DFT results

* FeB-type HfSi: MACE-MPA-0 (machine-learned potential) lowest Γ-point phonon frequency excluding acoustic modes (imaginary reported as negative) 91.19 1/cm
* rhombohedral Cu2CrCl6 (R3, rhombohedral): r²SCAN+D3(BJ) enthalpy of formation -1.0 eV atom⁻¹
* hexagonal RbKNaAs (P63mc, hexagonal), at the lattice parameters of RbKNaSb: hybrid DFT (HSE06) lowest Γ-point phonon frequency excluding acoustic modes (imaginary reported as negative) 41.68 1/cm
* Ag2AlBiO4 (P2/m): hybrid DFT (HSE06) theoretical energy band gap 2.1 eV
* rhombohedral Rb3Sc2Cl9 (R-3c, rhombohedral): r²SCAN+rVV10 Vzz at the Rb nucleus -0.66 ×10²¹ V/m², rubidium electric field gradient (EFG) asymmetry parameter 0.89, abs(CQ) for Rb 2.13 MHz, highest ν_NQR(Rb) 1.19 MHz, Vzz at the Sc nucleus 1.13 ×10²¹ V/m², scandium electric field gradient (EFG) asymmetry parameter 0.00
* MoP (P-6m2), +2% biaxial strain in the (11-20) plane: hybrid DFT (HSE06) theoretical energy band gap 0.0 eV; vs experimental value: unstrained MoP (P-6m2): band gap 0 eV (a metal, no gap)
* Cd2SeTe(110)–TiAl interface: DFT (r2SCAN) interfacial energy γ 0.56 J m-2
* MgB2O4 (Pbcn): DFT (r2SCAN) enthalpy of formation -2.7 eV atom⁻¹
* MnRh2SO8 (P2/m): hybrid DFT (HSE06) highest spin magnetic moment among all atomic sites 3.022 Bohr magnetons
* tetragonal Sr2Cu2CoO2Se2(101) slab (I4/mmm, tetragonal), outermost layer a half layer of Sr, subsurface Cu, from the bulk band edges: DFT (r2SCAN) surface ionization potential 3.3 eV
* tetragonal Ba2ZnO2F2 (I4/mmm, tetragonal): DFT (r2SCAN) Vzz at the F nucleus 0.121 ×10²¹ V/m², fluorine electric field gradient (EFG) asymmetry parameter 0.00
* triclinic C10H17NO5S (P-1, triclinic): r²SCAN+rVV10 m*h (5° off [1−10]) 5.3 m_e, hole effective mass at 5° from the c axis 18 m_e
* cubic Ca6Si2O (Fm-3m, cubic): r²SCAN + SOC (remark: The undoped crystal's own electrons and holes change the coefficient by 10 μV/K or more up to 10¹⁹ per cm³ at 600 K and up to 10²⁰ at 900 K, and the second set's often at heavier doping and lower temperature too. Those values, of which some even have their sign reversed, hang on the gap, and on giving electrons and holes the same relaxation time. r2SCAN usually makes a gap too narrow. HSE06 gives these bands a gap of 0.73 eV) intrinsic carrier density at room temperature 7.9e+15 cm^-3, intrinsic carrier density at 600 K 2e+18 cm^-3, intrinsic carrier density at 900 K 1.6e+19 cm^-3
* tetragonal FeWO4Cl (P4/nmm, tetragonal): r²SCAN+U+rVV10 second-order elastic constant C11 153 GPa, second-order elastic constant C12 50.2 GPa, second-order elastic constant C13 34.2 GPa, second-order elastic constant C33 28.3 GPa, second-order elastic constant C44 7.4 GPa, second-order elastic constant C66 38.3 GPa
* trigonal SrMn2O6 (P-31m, trigonal): r²SCAN+U wavelength of the reflectance dip 690 nm, dip reflectance 10 %
* hexagonal AlZr4N3 (P63/mmc, hexagonal): DFT (r2SCAN) enthalpy of formation -1.6 eV atom⁻¹